Simulation summary

Formula  Symmetry  Functional  Volume [Å³/atom]  measured
Au5Sn  R32  MACE-MPA-0 (machine-learned potential)  19.0  volume = 17.88 Å³/atom (diffraction)